Na2BaGeTe4 (space group I-42m, no. 121) | hybrid DFT (HSE06) | calculated E_g: 0.72 eV
DySI (space group Pmmn, no. 59) | r²SCAN+D4 | ΔE_f: -2.09 eV per atom
ScH3 (space group R-3c) | DFT (r2SCAN) | volumetric mass density: 1.74 g/cm^3 | atomisation energy per atom: 3.01 eV per atom
fluorite-type PtAl2 | DFT-PBEsol (remark: doubtful) | electron-phonon interaction constant lambda: 0.404
monoclinic BaBiO3 (space group C2/m, no. 12), +3.38% shear, axes [100] and [010] | DFT (r2SCAN) | strain energy per atom: 2.079 meV per atom | τ: 1.255 GPa
Na2PtH4 (space group I4/mmm, no. 139), start: r²SCAN | GW (G₀W₀@r²SCAN) | calculated E_g: 4.45 eV
TiTaCu2 (space group Pmmm) | DFT-PBEsol | bulk modulus: 167 GPa
NaF (space group Cmme, no. 67) | r²SCAN+rVV10 | atomic volume: 13.8 Å³/atom; vs measured: NaF (Fm-3m): volume = 12.49 Å³/atom (341 K, diffraction)